Computed values

Compound & Symmetry & Case & experimental value & Functional & Remark & Result \\
\hline
Li$_{4}$CuBr$_{5}$ & No. 160 & - & - & PBEsol & - & electron effective mass m* 0.33 m_0 \\
SrCaZnSbAs & No. 36 & - & - & HSE06 & - & theoretical E$_{g}$^dir 1.39 eV; theoretical band gap including spin-orbit coupling 0.63 eV; theoretical direct band gap with SOC 1.32 eV \\
zinc tin antimonide & No. 122 & uniaxial ε_[110] = -3%, ε$_{⊥}$ = 0 & - & SOGGA & - & lowest q = 0 optical phonon frequency ν$_{opt}$ (minus sign if imaginary) 33.20 cm-1 \\
Sc$_{6}$In$_{5}$Ga & No. 65 & - & - & r2SCAN & - & Ga 4s orbital occupancy per atom 1.2; gallium 4s band centre (filled states only, Fermi level at zero) -6.36 eV; Ga 4p orbital occupancy per atom 2.5; gallium 4p band centre (filled states only, Fermi level at zero) -2.44 eV \\
HAlSO$_{5}$ & No. 15 & neutral Al monovacancy, 32-atom supercell, elemental reference states & - & PET-OMat-S (machine-learned potential) & - & defect formation energy 12.7 eV \\
tantalum ditelluride & No. 164 & - & - & r2SCAN+rVV10 & - & energy per unit area required to peel a layer from the bulk 24.1 meV Å⁻²; exfoliation energy 95 meV atom⁻¹; single-layer electronic density of states at the Fermi energy 0.48 per eV per atom; monolayer WF 4.50 eV; net magnetic moment of the monolayer 0.35 μB per formula unit \\
Zr$_{2}$IrAl & No. 11 & - & - & r2SCAN & - & real part of the relative permittivity at 633 nm 2.7; imaginary dielectric function ε$_{2}$(633 nm) 20 \\
ordered Hf$_{0.75}$Zr$_{0.25}$O$_{2}$ & No. 121 & - & - & r2SCAN & - & static k value 92 \\
HgIn(01$\bar{1}$2)/OsP$_{2}$(010) interface & - & - & - & r2SCAN+rVV10 & - & shortest interfacial contact distance 2.68 angstrom; interface dipole potential -0.99 eV \\
K$_{2}$Pt(110)/La$_{2}$Zr$_{2}$O$_{7}$(110) heterostructure & - & - & - & r2SCAN+rVV10 with HSE06 band edges & - & valence band lineup (film measured from the substrate) 2.61 eV; conduction band lineup (film measured from the substrate) -1.12 eV \\
Fe$_{10}$O$_{9}$F$_{11}$ & No. 1 & - & - & r2SCAN+U & - & ΔE to next VB (same spin) 1.23 eV; energy separation between the spin-up and spin-down valence-band maxima 0.89 eV \\
Fe6Zn2B & Fm-3m & - & - & r2SCAN & - & ε$_{2}$^inter(3 eV) 15; ε$_{2}$^inter(5 eV) 5.5 \\
Ti$_{3}$Rh$_{6}$Fe$_{2}$Ni & No. 12 & - & - & PET-OMat-S (machine-learned potential) & - & V/N 14 Å³ per atom \\
PuBr2Cl5 & C2/m & - & - & r2SCAN+rVV10 & - & m$_{e}$* at 20° from the (100) plane normal 45 m_0 \\
Ga$_{7}$P$_{2}$Bi$_{2}$Sb$_{3}$ & No. 160 & at a pressure of 4 GPa & - & optPBE-vdW & - & V/N 27 Å³ per atom \\
Ba$_{3}$TaP$_{3}$O & No. 62 & - & - & r2SCAN+rVV10 & - & C$_{11}$ 92.6 GPa; C$_{12}$ 26.8 GPa; C$_{13}$ 19.6 GPa; C$_{22}$ 94.0 GPa; C$_{23}$ 33.1 GPa; C$_{33}$ 72.0 GPa \\
Sc3Ag3VTe8 & R-3m & - & - & r2SCAN & - & near-Fermi-level density of states (DOS, window half-width ≈ 0.4 eV) 0.362 states/eV per atom; spin polarisation near the Fermi level 30.29 %; maximum spin magnetic moment on a single atom 1.846 μB \\
gallium oxide & No. 194 & - & Ga2O3 (C2/m): volume 10.44 Å³/atom (273 K, diffraction) & r2SCAN+SOC & - & V/N 10 Å³ per atom \\
LiVO2 & C2/m & - & - & r2SCAN+SOC & - & MAE density 0.28 MJ/m³; magnetic anisotropy energy (MAE) 0.063 meV per magnetic atom \\
EuB$_{2}$S$_{4}$ & No. 14 & - & - & r2SCAN & - & band gap pressure coefficient -31.0 meV/GPa; theoretical change in band gap per unit volumetric strain 1.56 eV; theoretical dE_g^dir/d ln V 1.53 eV; d(log moment)/d(log volume) 0.01; bulk modulus (K) 50.2 GPa \\
Hf$_{3}$C$_{2}$N & No. 164 & - & - & PBEsol & - & lattice parameter a 3.234 angstrom; unit-cell parameter c 7.914 angstrom; crystallographic density D$_{x}$ 13.29 g/cm³; nearest-neighbor distance averaged over all atoms 2.267 angstrom \\
TaCoRuRh & No. 47 & - & - & r2SCAN & - & unsigned on-site spin magnetic moment (Co, w/ SOC) 1.54 μB; unsigned on-site spin magnetic moment (Ru, w/ SOC) 0.26 μB \\
CsNbOCl$_{4}$ & No. 5 & - & - & r2SCAN+rVV10 & - & density-of-states mass of conduction electrons 4.2 m_0; effective density of states in the conduction band at room temperature 2.2e+20 cm⁻³; energy distance from the lowest conduction band to the next 0.62 eV; effective mass (holes) 3.2 m_0; valence band DOS mass 6.5 m_0; effective density of states in the valence band at room temperature 4.1e+20 cm⁻³ \\
Sr$_{2}$P$_{4}$O$_{12}$·6H$_{2}$O & No. 2 & holes & - & r2SCAN+SOC & The holes are so heavy that they may hop rather than move in bands, which the calculation assumes & thermopower at room temperature for a doping level of 1e+18 cm⁻³ 704 μV/K; thermopower at room temperature for a doping level of 1e+19 cm⁻³ 506 μV/K; thermopower at room temperature for a doping level of 1e+20 cm⁻³ 309 μV/K; thermopower at room temperature for a doping level of 1e+21 cm⁻³ 121 μV/K \\